| Compound | Space group | System | Functional | Remark | Result | observed |
|---|---|---|---|---|---|---|
| Ge$_{0.857}$Pb$_{0.143}$Te | R3m | random alloy | r2SCAN+rVV10 | - | volume 28.5 Å³ per atom | - |
| SiP | R-3m | - | MGGAC | - | calculated band-gap energy 1.07 eV | SiP (Cmc21): band gap 1.71 eV |
| trigonal silver nickel indium fluoride (AgNiInF$_{6}$) | P$\bar{3}$1c | - | r2SCAN+U | - | largest on-site spin moment (sphere-integrated) 1.75 Bohr magnetons | - |
| CaHfNa2Te4 | P2/m | P = 2 GPa | DFT (r2SCAN) | - | min. optical phonon freq. at Γ (imag. as negative) 50.49 cm⁻¹ | - |
| SbB3O6 | C2 | at 600 K | DFT (r2SCAN) | - | median group velocity v$_{g}$ of the heat carriers in the direction of maximum thermal conductivity 3.3 km/s | - |
| orthorhombic cobalt aluminum germanide (Co$_{3}$Al$_{2}$Ge$_{2}$) | Immm | (100)-plane biaxial strain: -1% | DFT (r2SCAN) | - | unit-cell parameter a 3.891 Å; unit-cell parameter b 3.953 Å; c-axis length 11.39 Å; mass density 7.128 g/cm3; average nearest-neighbor distance ⟨d$_{NN}$⟩ 2.377 Å; smallest first-neighbour distance of aluminum 2.387 Å | - |
| orthorhombic Ba$_{4}$ZnAl$_{3}$ intermetallic | Pmm2 | - | DFT (r2SCAN) | - | Ba 5d contribution to N(E$_{F}$) in states per eV per Ba atom 0.84; Zn 3d contribution to N(E$_{F}$) in states per eV per Zn atom 0.010; Al 3p contribution to N(E$_{F}$) in states per eV per Al atom 0.65 | - |
| monoclinic Pd$_{3}$AgBi intermetallic | P2$_{1}$/m | - | DFT (r2SCAN) | - | N(E$_{F}$) with SOC 0.44 per eV per atom | - |
| LaCrOS2 | Pnma | - | DFT (r2SCAN) | - | lanthanum phonon band centre 126 cm⁻¹; chromium phonon band centre 243 cm⁻¹; oxygen phonon band centre 409 cm⁻¹; sulfur phonon band centre 243 cm⁻¹ | - |
| monoclinic ZrSn$_{2}$S$_{2}$Se$_{4}$ | C2/m | at 2 GPa | PET-OMAD-S+D3(BJ) (machine-learned potential) | without LO-TO splitting | highest-frequency Γ mode without LO–TO splitting 312 cm⁻¹ | - |
| orthorhombic thallium calcium iodide (TlCaI$_{3}$) | Cmcm | - | r2SCAN+rVV10 | - | volume 38.9 Å³ per atom | - |
| Ta7Fe6 | R-3m | (0001) surface, ending in 3 Fe over Ta | DFT (r2SCAN) | - | workfunction 4.84 eV | - |